According to DFT (r2SCAN), the (112̄4) surface plane of CaAgP (P6₃/mmc, hexagonal) has a surface energy γ of 0.85 J/m2. At the DFT (r2SCAN) level, Zr₃NiPt₂Zn₃ (P6̄2m, hexagonal) shows an absorptive part of the interband relative permittivity at 3 eV of 14 and an absorptive part of the interband relative permittivity at 5 eV of 8.8. According to DFT (PBEsol), HgScOSe (C2/m, monoclinic) has a V/N of 18.5 Å³/atom. At the r2SCAN + spin-orbit coupling level, Rb₂CuVS₄ (Fddd, orthorhombic) (remark: The undoped crystal's own electrons and holes change the coefficient by 10 μV/K or more up to 10¹⁸ per cm³ at 900 K, and the second set's often at heavier doping and lower temperature too. Those values hang on the gap, and on giving electrons and holes the same relaxation time. r2SCAN usually makes a gap too narrow) shows a ratio of a-axis electrical conductivity to relaxation time at 900 K without doping of 0.0045 ×10¹⁸ per Ω m s and an intrinsic b-axis conductivity per unit relaxation time (σb/τ) at T = 900 K of 0.00091 ×10¹⁸ per Ω m s. At the DFT (r2SCAN) level, MnNi₂Zn₂ (C2/m, monoclinic) shows an average Bader volume of Mn of 11.1 Å^3, an average Bader volume of Ni of 12.7 Å^3 and an average Bader volume of Zn of 12.1 Å^3. According to DFT (r2SCAN), Mg₅In₈Sn (I4̄, tetragonal) has a CIE L* of 91, a CIELAB a* of 1, a CIELAB b* of -1 and a CIELAB chroma C* of 1. At the DFT (PBEsol) level, Sn2GePb5 (Pm) (+3% biaxial strain in the (001) plane) (remark: without LO-TO splitting) shows a highest phonon wavenumber at q = 0 (without LO–TO splitting) of 164 1/cm. At the r2SCAN+rVV10 level, kermesite (antimony oxysulfide) (P1̄, triclinic) shows a maximum phonon frequency of 656 1/cm, a highest zone-center longitudinal optical phonon frequency of 630 1/cm, an average phonon frequency ⟨ω⟩ of 222 1/cm, an equivalent Debye temperature for the first phonon frequency moment of 425 K, a largest gap in the vibrational density of states (VDOS) of 0 1/cm and a vibrational zero-point energy of 41.2 meV atom⁻¹. At the r2SCAN + spin-orbit coupling level, BaCuAs (P63/mmc) (remark: The undoped crystal's own electrons and holes change the coefficient by 10 μV/K or more up to 10²⁰ per cm³ at 300 K, up to 10²⁰ at 600 K and up to 10²⁰ at 900 K, and the second set's often at heavier doping and lower temperature too. Those values, of which some even have their sign reversed, hang on the overlap, and on giving electrons and holes the same relaxation time. r2SCAN can close a real gap. HSE06 gives these bands a gap of 0.10 eV) shows a 300 K conductivity-to-relaxation-time ratio (undoped) of 15 ×10¹⁸ per Ω m s, a 600 K conductivity-to-relaxation-time ratio (undoped) of 18 ×10¹⁸ per Ω m s and a 900 K conductivity-to-relaxation-time ratio (undoped) of 22 ×10¹⁸ per Ω m s. At the PBEsol + spin-orbit coupling level, LaPtGe (I4₁md, tetragonal) shows an electron-phonon coupling strength of 0.86, a partial λ of the lowest three phonon branches relative to λ_tot of 39 %, a critical temperature for superconductivity of 4.3 K, an anisotropic superconducting transition temperature of 4.5 K, a McMillan Tc of 4.5 K and a Tc^AD of 4.7 K. When it is measured, the electron–phonon coupling constant is 0.67 (tetragonal LaPtSi-type, ordered ternary variant of alpha-ThSi2, by McMillan's formula, specific heat and Tc) and the superconducting temperature is 3.53 K (tI12 (LaPtSi type)). At the r2SCAN+rVV10 level, La₈AsP₃Te₄ (R3̄m, rhombohedral) shows a mean atoms-in-molecules (AIM) charge on La of 1.60 e, a mean atoms-in-molecules (AIM) charge on As of -1.80 e, a mean atoms-in-molecules (AIM) charge on P of -1.88 e and a mean atoms-in-molecules (AIM) charge on Te of -1.34 e. At the DFT (r2SCAN) level, tetragonal dimolybdenum nitride shows a unit-cell edge length a of 4.260 Å, a unit-cell parameter c of 7.937 Å, a D_calc of 9.494 g/cc, a mean distance to the closest neighbouring atom of 2.092 Å, a shortest center-to-vertex distance in the N coordination polyhedron of 2.092 Å and a distance from nitrogen to the furthest atom in its first coordination sphere of 2.133 Å. In the lab, it shows a = 4.21, c = 8.06 Å (tetragonal) and a density of 9.3 g/cm³ (β, tetragonal). According to DFT (r2SCAN), Ba4InIr3O12 (C2/m) has a mean atoms-in-molecules (AIM) charge on Ba of 1.62 e, a mean atoms-in-molecules (AIM) charge on In of 2.03 e, a mean atoms-in-molecules (AIM) charge on Ir of 1.74 e and a mean atoms-in-molecules (AIM) charge on O of -1.14 e. According to r2SCAN+rVV10, Sr₂CaLaSe₄ (P2/m, monoclinic) has an abs(CQ) for La of 5.68 MHz and a highest-frequency La NQR line of 1.16 MHz. According to DFT (r2SCAN), ordered Hf₀.₅Zr₀.₅O₂ (P4̄m2, tetragonal) (at 2.5 GPa) has a calculated band gap of 4.85 eV. According to DFT (PBEsol), B₅CN₄ (I4̄, tetragonal) has a logarithmically averaged phonon energy ħω_log of 76.9 meV, a λL (clean limit) of 62 nm, a clean-limit coherence length of 7 nm, a relative width of the superconducting gap distribution on the Fermi surface of 9 % and a product λ⟨ω²⟩ of EPC constant and mean square phonon frequency of 6354 meV². At the r2SCAN+rVV10 level, Li(NH₃)₂Br (C2/c, monoclinic) shows a conduction-band effective mass of 0.47 m_0. According to r2SCAN+rVV10, rock-salt KCl (Fm-3m) has a longitudinal elastic wave velocity of 4.18 km s⁻¹, a transverse sound velocity vt of 2.32 km s⁻¹ and a Debye temperature of 235 K. In the lab, it shows a longitudinal speed of sound of 3.926 km/s (295 K, Voigt-Reuss-Hill average of measured elastic constants), a transverse speed of sound of 2.19 km/s (300 K, isotropic average from single-crystal constants) and a Debye temperature of 235 K (calorimetric, limit T to 0 K). According to DFT (r2SCAN), a neutral missing H atom in H₄MnO₂Cl₂ (C2/m, monoclinic) (36-site supercell) (remark: not the ground state; doubtful: two programs disagree under PBEsol) has a largest local spin magnetic moment μ_spin of 4.557 μ_B. At the r2SCAN+rVV10 level, BaSiTe3 (P-1) shows a V/N of 35.6 Å³/atom. According to HSE06 + spin-orbit coupling, conduction electrons in BaCaPb (Pnma, orthorhombic) has a maximum PF/τ at 300 K of 7.3 ×10¹⁰ W/(m K² s), a maximum PF/τ at 600 K of 16 ×10¹⁰ W/(m K² s) and a maximum PF/τ at 900 K of 23 ×10¹⁰ W/(m K² s). At the DD-RSH-CAM level, LaAuS2 (Pnnm) shows a calculated band gap of 2.78 eV. At the DFT (r2SCAN) level, Na₂TiOS₂ (P2₁/c, monoclinic) (evaluated at temperature T = 300 K) shows a single-grain lattice thermal conductivity κl (a axis, 100 nm grain) of 1.3 W/(m·K), an intragrain lattice thermal conductivity along b for a grain size of 100 nm of 1.2 W/(m·K) and a lattice thermal conductivity κL of an individual 100 nm crystallite along the c axis of 2.9 W/(m·K). According to DFT (r2SCAN), CaPb3 (Pm-3m) has a Ca-3d N(EF) per eV per Ca atom of 0.19, a Pb-6s N(EF) per eV per Pb atom of 0.022 and a Pb-6p N(EF) per eV per Pb atom of 0.25.